DFT results

Formula; Space group; System; experiment; Method; Remark; Highest phonon wavenumber at q = 0 (without LO–TO splitting) [1/cm]
TaPt2; Immm, orthorhombic; external pressure of 12 GPa; -; HSE06; without LO-TO splitting; 189
NbAuAl; I4mm; -; -; PET-MAD-S 1.6 (machine-learned potential); without LO-TO splitting; 300
ZrTi2CuGa2; I4/mmm; -; -; MACE-MPA-0 (machine-learned potential); without LO-TO splitting; 237
Mg2Cd2S2TeSe; P4/mmm, tetragonal; -; -; PET-MAD-S 1.6 (machine-learned potential); without LO-TO splitting; 278
HfZr2C3; P3m1, trigonal; (0001) in-plane biaxial strain of +1.6%, no out-of-plane cell relaxation; -; PBEsol; without LO-TO splitting; 640
wolframite-type NiMoO4; -; uniaxial strain ε = -1.2% along [100]; unstrained NiMoO4 (P2/c): highest zone-centre phonon 852 cm⁻¹ (polycrystal, 295 K, Raman spectroscopy); PET-OMat-S (machine-learned potential); "not the ground state; without LO-TO splitting"; 808
TiPdPtAu; I-4m2; -; -; PBEsol; without LO-TO splitting; 215
CaY2ZrN4; P2/m, monoclinic; -; -; r2SCAN; "has imaginary modes; without LO-TO splitting"; 601
Cs2HgPdCl6; I4/mmm, tetragonal; -; -; r2SCAN+rVV10; without LO-TO splitting; 337
B1 TlCl; -; -; TlCl (CsCl type, Pm-3m): zone-centre TO phonon 63.7 cm⁻¹; PBEsol; without LO-TO splitting; 77
LaPtGa; P6_3/mmc, hexagonal; -; -; SevenNet-l3i5 (machine-learned potential); without LO-TO splitting; 171
Pt2Al3; I4/mmm; on the lattice of Ru2Al3; -; r2SCAN; without LO-TO splitting; 393